When BaYAu2 [P4/mmm] is calculated with HSE12s+SOC, the volume is 27 Å³ per atom. When AgMoNi2 [I-4m2, No. 119] is calculated with MACE-MPA-0 (machine-learned potential), the volume is 14 Å³ per atom. When Br8Hg2Rb2Sn [C2/m, No. 12] is calculated with r²SCAN+rVV10, the volume is 33 Å³ per atom. We ran r2SCAN on Al2Sr [P4/nmm, No. 129] and found that its volume is 26 Å³ per atom. We ran r²SCAN+SOC on WN [P63mc] and found that its volume is 10 Å³ per atom. As measured, WN (P-6m2) has a volume of 10.23 Å³/atom (diffraction). We ran r2SCAN on Al4Cr [I4/m, No. 87] and found that its volume is 15 Å³ per atom. When AlO2Rb [I-42d, No. 122] is calculated with rVV10, the volume is 16 Å³ per atom. As measured, AlO2Rb (Fd-3m) has a volume of 15.47 Å³/atom (diffraction). We ran r2SCAN on CdKNaSn [F-43m, No. 216] and found that its volume is 27 Å³ per atom. When Cs2PbTl3 [C2/c, No. 15] is calculated with r2SCAN, the volume is 44 Å³ per atom. We ran r2SCAN on AsN3Th3 [R-3, No. 148] and found that its volume is 22 Å³ per atom. When AuNiO2 [P63/mmc] is calculated with MACE-MPA-0 (machine-learned potential), the volume is 12 Å³ per atom. We ran r2SCAN on Ti4Co2O [Fd-3m] and found that its volume is 13 Å³ per atom.